DFT results

When Hg2GeSiP4 (space group I-4) is calculated with r2SCAN, the volume per atom is 21.7 Å3/atom.

We ran r2SCAN+rVV10 on amorphous 60Al2O3–40TiO2 (mol%) (remark: a learned potential made the glass; this method failed its lab check; its conductivities tend to be low) and found that its Allen-Feldman thermal conductivity at 100 K is 0.552 W m-1 K-1, its Allen-Feldman thermal conductivity at 150 K is 0.876 W m-1 K-1, its Allen-Feldman thermal conductivity at 200 K is 1.13 W m-1 K-1, its Allen-Feldman thermal conductivity at 250 K is 1.31 W m-1 K-1, its Allen-Feldman thermal conductivity at 400 K is 1.62 W m-1 K-1 and its Allen-Feldman thermal conductivity at 500 K is 1.72 W m-1 K-1.

We ran r2SCAN+U on Li2CrV3O8 (space group C2/c) and found that its average spin moment per Cr atom including induced moments is 3 Bohr magnetons.

We ran r2SCAN on NaLi4Pa3Se8 (space group R-3m) and found that its calculated band gap in the semiconducting spin channel is 2.39 eV.

When In2VF4 (space group I4/mmm) is calculated with r2SCAN+U, the largest spin magnetic moment in an atom-centered sphere is 2.24 Bohr magnetons.

When InTe (space group P-6m2) is calculated with an optimally tuned hybrid with spin-orbit coupling, the calculated E_gap is 1.14 eV. When InTe (I4/mcm) is measured, the band gap is 0.22 eV (polycrystal, optical absorption).

When a configurationally random alloy of La0.267Y0.733Ir3B2 (space group P6/mmm) is calculated with r2SCAN, the mean nearest-neighbour La–La distance is 3.10 Å, the average La–Y nearest-neighbor distance is 3.13 Å, the average La–Ir nearest-neighbor distance is 3.18 Å, the average La–B nearest-neighbor distance is 3.16 Å, the mean nearest-neighbour Y–Y distance is 3.12 Å and the average Y–Ir nearest-neighbor distance is 3.14 Å.

We ran r2SCAN+U on Ti15SiO32 (space group P1) and found that its calculated E_gap is 2.68 eV.

When LiBeP (space group P63/mmc) is calculated with r2SCAN, harmonic, the softest optical mode frequency at the Γ point (r2SCAN, negative for an unstable mode) is 113 cm^-1, the highest zone-centre mode frequency from r²SCAN, neglecting LO–TO splitting is 697 cm^-1, the lowest cell-doubling phonon frequency (r2SCAN, negative if imaginary) is 74 cm^-1, the r2SCAN most negative phonon frequency (0 if no imaginary modes) is 0 cm^-1, the upper limit of the r2SCAN phonon spectrum is 745 cm^-1 and the ⟨ωph⟩ (r2SCAN) is 339 cm^-1.

We ran HSE06 on CaCu2SiAs (space group I4mm) and found that its min. optical phonon freq. at Γ (imag. as negative) is 84.85 cm^-1.

We ran r2SCAN + SOC on L21 Pd2MnAl and found that its orbital magnetic moment of palladium with spins along the a axis is 0.012 Bohr magnetons and its orbital magnetic moment of manganese with spins along the a axis is 0.006 Bohr magnetons.

We ran HSE06 on a C dopant on an As site in Ga4AsP3 (space group P-43m) and found that its (0/-1) acceptor level above the valence band is 0.05 eV and its (0/-1) acceptor level below the conduction band is 1.89 eV.

When a native Si interstitial in LiSi2N3 (space group Cmc21) is calculated with r2SCAN with HSE06 band edges, the (+3/+2) triple donor level above the valence band is 2.35 eV, the (+3/+2) triple donor level below the conduction band is 4.15 eV, the (+2/+1) double donor level above the valence band is 3.06 eV and the (+2/+1) double donor level below the conduction band is 3.45 eV.

We ran r2SCAN with HSE06's shift on a-Sb12Ge11As6Te71 (remark: a learned potential made the glass) and found that its n(1550 nm) is 4.959.

We ran r2SCAN+U on Ca2V(PO4)(P2O7) (space group P21/c) and found that its Curie point is 1.1 K, its mean-field transition temperature TMF is 1.9 K, its θCW is 1.9 K, its total magnon bandwidth W_mag is 0.97 meV, its magnon stiffness constant D is 1.8 meV Å² and its exchange stiffness coefficient is 0.01 pJ/m.

We ran r2SCAN on ZnWO4 (space group P2/c) (at 600 K) and found that its κL is 2.5 W m-1 K-1, its κL (isotopically pure) is 2.5 W m-1 K-1, its phonon thermal conductivity κph in grains of size 100 nm is 2.3 W m-1 K-1, its thermal diffusivity of the lattice is 0.72 mm²/s, its CV per unit volume is 3.46 MJ/(m³ K) and its heat-capacity-weighted anharmonic phonon linewidth as a percentage of frequency is 5.5.

When SrPtSb (space group P63/mmc) is calculated with r2SCAN+rVV10, the plasma energy is 4.67 eV, the Fermi velocity vF (rms) is 6.49 ×10⁵ m/s, the ρ0λ product is 16.7 ×10⁻¹⁶ Ω m², the lowest plasma frequency ωp is 1.89 eV, the largest intraband plasma frequency is 5.56 eV and the resistivity scaling figure of merit ρλ for the best axis is 12.5 ×10⁻¹⁶ Ω m².

When the (10-12) surface of Cd2TeSe (space group P3m1) (ending in half a plane of Cd over Se, from the bulk band edges) is calculated with HSE06, the surface electron affinity χ is 4.89 eV.

We ran r2SCAN on kappa-phase Zr9Mo4O3 and found that its real part ε1 of the complex permittivity for 633 nm light is 0.48 and its imaginary relative permittivity (2nk) at 633 nm is 27.

When SrYb2SbBr3 (space group P4/mmm) is calculated with r2SCAN+rVV10, the absolute value of the nuclear quadrupole coupling constant of antimony is 51.1 MHz and the highest-frequency Sb NQR line is 15.3 MHz.

When Ti4NbC4 (space group I4/m) is calculated with r2SCAN, the unscreened plasma frequency is 3.7 eV, the root-mean-square Fermi velocity is 0.37 ×10⁶ m/s, the ω_log is 34 meV, the root-mean-square phonon energy ħω_2 weighted by electron–phonon coupling is 48 meV, the λ⟨ω²⟩ is 1100 meV² and the phonon energy at which the cumulative electron-phonon coupling λ(ω) reaches half its total is 36 meV.

We ran r2SCAN on FeHfTe (space group F-43m) and found that its volume per atom is 18.2 Å3/atom.

When NaLiMn2F6 (space group R3) is calculated with r2SCAN+U, the hull distance is 22 meV/atom and the mass density is 3.49 g/cm^3.

When a (011)-oriented CdFeO3 surface (space group Pnma) is calculated with r2SCAN, the surface energy per unit area is 1.00 J/m².

We ran r2SCAN+rVV10 on C12H8AgN3O5 (space group P-1) and found that its me* (DOS) is 3.9 mₑ, its NC (300 K) is 2e+20 cm⁻³, its gap to the next-higher conduction band is 0.06 eV, its effective mass (holes) is 3.2 mₑ, its valence-band density-of-states effective mass is 5.3 mₑ and its Nv at 300 K is 3e+20 cm⁻³.

When zinc-blende AgI is calculated with r2SCAN+rVV10, the mass density is 5.63 g/cm^3, the energy relative to competing phases is 22 meV/atom and the atomization energy per atom is 2.56 eV/atom. Experimentally, it has a density of 5.688 g/cm³ (miersite, X-ray density). Experimentally, AgI (phase not stated) has a cohesive energy of 109 kcal/mol (four-coordinate structure).

When Cr2Pu3N6 (space group I4/mmm) is calculated with r2SCAN, the product of resistivity and electron mean free path along the least favourable axis is 312 ×10⁻¹⁶ Ω m².

We ran r2SCAN with HSE06 band edges on Sc on the Al site in ScAl3N4 (space group Cm) (Wyck. 2a, frac. coords. 0.75 0 0.42) and found that its number of unpaired electrons per defect of charge 0 is 0.00 and its number of unpaired electrons per defect of charge -1 is 1.

When Y2PdSn4 (space group Amm2) is calculated with r2SCAN, the product of resistivity and electron mean free path along the least favourable axis is 46.8 ×10⁻¹⁶ Ω m².

We ran HSE06 on Rb2NaGdH6 (space group Fm-3m) and found that its calculated minimum vertical gap between the valence and conduction bands is 3.86 eV and its calculated E_gap with SO coupling is 3.48 eV.

When CoSi(BO3)2 (space group R-3) (T/K = 600) is calculated with r2SCAN+U, the cutoff frequency for 50% of the phonon heat transport is 130 cm^-1 and the cutoff frequency for 90% of the phonon heat transport is 414 cm^-1.

We ran r2SCAN on Mn4Ni2GeSi (space group P-4m2) and found that its enthalpy of formation is -0.26 eV/atom.